First-principles data

- In2PAs in No. 166: DFT (PBEsol) near-Fermi-level density of states (DOS, window half-width ≈ 0.2 eV) 0.527 states/eV per atom, mean carrier speed at the Fermi energy 7.176 10⁵ m/s, polycrystalline shear modulus in the Voigt-Reuss-Hill approximation 32.45 GPa, VRH Young's modulus 85.43 GPa, second-order elastic constant C11 119.7 GPa, second-order elastic constant C12 50.71 GPa
- CaPd2P2 in I4/mmm: DFT (PBEsol) near-Fermi-level density of states (DOS, window half-width ≈ 0.2 eV) 0.359 states/eV per atom, Drude plasma energy ħω_p averaged over directions 5.080 eV, unscreened plasma energy in the basal plane 4.452 eV, Drude ħω_p (c-axis component) 6.146 eV, orientation-averaged ρλ product 12.94 10⁻¹⁶ Ω m², ab-plane ρ × λ 15.99 10⁻¹⁶ Ω m²
- TaSSe, two-dimensional (2D) nanosheet, 2L, parallel, top-layer Se over bottom-layer S: PBE+D3(BJ) near-Fermi-level density of states (DOS, window half-width ≈ 0.2 eV) 0.797 states/eV per atom, bilayer binding energy 0.376 J m⁻²
- AgCuSn2 in No. 156: revPBE+D3(BJ) near-Fermi-level density of states (DOS, window half-width ≈ 0.2 eV) 0.449 states/eV per atom
- Ta3Al5 in No. 123: DFT (PBEsol) near-Fermi-level density of states (DOS, window half-width ≈ 0.2 eV) 0.438 states/eV per atom, polycrystalline shear modulus in the Voigt-Reuss-Hill approximation 69.19 GPa, VRH Young's modulus 179.7 GPa, second-order elastic constant C11 200.6 GPa, second-order elastic constant C12 163.3 GPa, second-order elastic constant C13 99.66 GPa
- Ag in No. 225, (001)-plane biaxial strain: +1.5%: revPBE near-Fermi-level density of states (DOS, window half-width ≈ 0.2 eV) 0.275 states/eV per atom, mean carrier speed at the Fermi energy 14.08 10⁵ m/s, Drude plasma energy ħω_p averaged over directions 8.977 eV, unscreened plasma energy in the basal plane 8.982 eV, Drude ħω_p (c-axis component) 8.968 eV, orientation-averaged ρλ product 8.812 10⁻¹⁶ Ω m² [expt.: unstrained Ag (Fm-3m): plasma energy 9.2 eV (Drude fit with constant interband permittivity), plasma energy 9.02 eV (Drude fit to optical data), plasma energy 9.01 eV (from infrared optical properties)]
- fluorite-type PtGa2 in No. 225, same cell size and shape as AuGa2: DFT-LDA near-Fermi-level density of states (DOS, window half-width ≈ 0.2 eV) 0.453 states/eV per atom, mean carrier speed at the Fermi energy 9.006 10⁵ m/s
- LaAuGe in No. 186, +1.6% uniaxial deformation along [0001]: r2SCAN+SOC (remark: doubtful) near-Fermi-level density of states (DOS, window half-width ≈ 0.2 eV) 0.249 states/eV per atom
- WRuSi in No. 216: r2SCAN meta-GGA near-Fermi-level density of states (DOS, window half-width ≈ 0.2 eV) 0.112 states/eV per atom
- Al3NSb2 in I-4m2: DFT (PBEsol) near-Fermi-level density of states (DOS, window half-width ≈ 0.2 eV) 0.193 states/eV per atom
- AgAu3 in No. 164: r2SCAN meta-GGA near-Fermi-level density of states (DOS, window half-width ≈ 0.2 eV) 0.267 states/eV per atom, mean carrier speed at the Fermi energy 13.43 10⁵ m/s
- Ru2CuAl in No. 119, same cell size and shape as Ag2CuAl: DFT (PBEsol) near-Fermi-level density of states (DOS, window half-width ≈ 0.2 eV) 1.037 states/eV per atom, mean carrier speed at the Fermi energy 2.292 10⁵ m/s, Drude plasma energy ħω_p averaged over directions 3.440 eV, unscreened plasma energy in the basal plane 3.619 eV, Drude ħω_p (c-axis component) 3.050 eV, orientation-averaged ρλ product 11.62 10⁻¹⁶ Ω m²
- δ-AuSn in P63/mmc, -0.8% biaxial strain in the (11-20) plane: DFT (PBEsol) near-Fermi-level density of states (DOS, window half-width ≈ 0.2 eV) 0.326 states/eV per atom, mean carrier speed at the Fermi energy 11.44 10⁵ m/s, Drude plasma energy ħω_p averaged over directions 7.354 eV, orientation-averaged ρλ product 10.99 10⁻¹⁶ Ω m², elastic strain energy 1.138 meV/atom, mean in-plane stress (negative in compression) -1.049 GPa
- AlB2-type ScB2 in No. 191, under 20 GPa pressure: r2SCAN meta-GGA near-Fermi-level density of states (DOS, window half-width ≈ 0.2 eV) 0.264 states/eV per atom, mean carrier speed at the Fermi energy 6.566 10⁵ m/s
- InCu2Sn in No. 187: DFT (PBEsol) near-Fermi-level density of states (DOS, window half-width ≈ 0.2 eV) 0.333 states/eV per atom, mean carrier speed at the Fermi energy 10.83 10⁵ m/s, polycrystalline shear modulus in the Voigt-Reuss-Hill approximation 33.57 GPa, VRH Young's modulus 89.83 GPa, second-order elastic constant C11 122.1 GPa, second-order elastic constant C12 86.71 GPa
- NbTa in No. 221, same cell size and shape as NbW: revPBE near-Fermi-level density of states (DOS, window half-width ≈ 0.2 eV) 1.401 states/eV per atom, mean carrier speed at the Fermi energy 5.587 10⁵ m/s